Compound  Symmetry  System  Method  Result  expt.
4H-GaSe  -  -2% [11-20] uniaxial strain  PBEsol+D3  calculated E<sub>g</sub> (direct) 0.959 eV  GaSe (P63mc): band gap = 3.5 eV (film, 1 layer, 77 K, scanning tunnelling spectroscopy)
BTe<sub>3</sub>O<sub>3</sub>F<sub>15</sub>  P6<sub>3</sub>/m  -3% (0001) biaxial strain  GW (G₀W₀@r2SCAN)  calculated E<sub>g</sub> (direct) 9.095 eV  -
Cd<sub>2</sub>Zn<sub>4</sub>S<sub>3</sub>Se<sub>3</sub>  P3m1  -0.5% (10-10) biaxial strain  HSE06  calculated E<sub>g</sub> (direct) 1.730 eV; strain energy 0.389 meV/atom; average in-plane stress (σ<sub>xx</sub> + σ<sub>yy</sub>)/2 (tensile > 0) -0.540 GPa  -
InGa2Al3Sb6  P3m1  -2% biaxial strain in the (11-20) plane  EV93  calculated E<sub>g</sub> (direct) 0.362 eV  -